Crystal	Symmetry	observed	Theory	Remark	Enthalpy of formation [eV atom⁻¹]
GeTa2O6	Cc	-	r2SCAN+rVV10	-	-2.73
La4SbAs2Te	P2/m	-	PET-MAD-S 1.6 (machine-learned potential)	-	-1.81
cubic intermetallic Fe6Sn23	No. 225	-	r²SCAN	-	0.24
Fe2Si3	P-4c2	-	r²SCAN	-	-0.17
monoclinic thallium gold zirconium telluride TlAuZrTe3	No. 11	-	r2SCAN+rVV10	-	-0.65
tetragonal scandium iron boride ScFe2B2	No. 139	-	r²SCAN	-	-0.48
tetragonal bismuth thorium telluride BiThTe	No. 129	-	r2SCAN+rVV10	-	-1.09
Pt4ZnAu3	Fmm2	-	DFT-LDA	doubtful: it includes the strain energy of another functional's geometry	-0.07
C15 Co2Nb	-	formation enthalpy -13.7 kcal/mol, or -0.198 eV/atom (298 K)	vdW-DF-cx	-	-0.18
tetragonal silver aluminum telluride AgAlTe2	No. 84	-	TPSS	-	-0.25
SnSe	P63/mmc	SnSe (Pnma): formation enthalpy -83.27 kJ/mol (298 K, Knudsen effusion mass spectrometry)	RPA@r2SCAN	doubtful: it includes the strain energy of another functional's geometry	-0.34
Ba3Cr2O8	R-3m	-	r2SCAN0	-	-2.58
trigonal intermetallic CaScCu2Pb2	No. 164	-	MACE-MPA-0 (machine-learned potential)	-	-0.30
half-Heusler MnNiSb	F-43m	-	r²SCAN	-	-0.38
pyroxene-type GaBiO3	-	-	r²SCAN	-	-1.69
ZrNiAl-type RuScSi	-	-	r²SCAN	-	-0.97
triclinic MoSe4Cl	No. 2	-	r2SCAN+rVV10	-	-0.52
monoclinic ZrAgRbTe2S	No. 11	-	r²SCAN	-	-1.16
orthorhombic RbHTe	No. 38	-	r2SCAN+rVV10	-	-0.68
tetragonal SnCd2SiAs4	No. 82	-	r2SCAN+rVV10	-	-0.18
GaAl6P2As5	Imm2	-	PET-OMAD-S (machine-learned potential)	-	-0.44
SnTi3S8	R-3m	-	vdW-DF3-opt1	doubtful: it includes the strain energy of another functional's geometry	-1.19
orthorhombic titanium tantalum boride TiTaB2	No. 38	-	RPA@r2SCAN	-	-0.87
monoclinic C8H18N2Te4	No. 12	-	r2SCAN+rVV10	doubtful: it includes the strain energy of another functional's geometry	0.01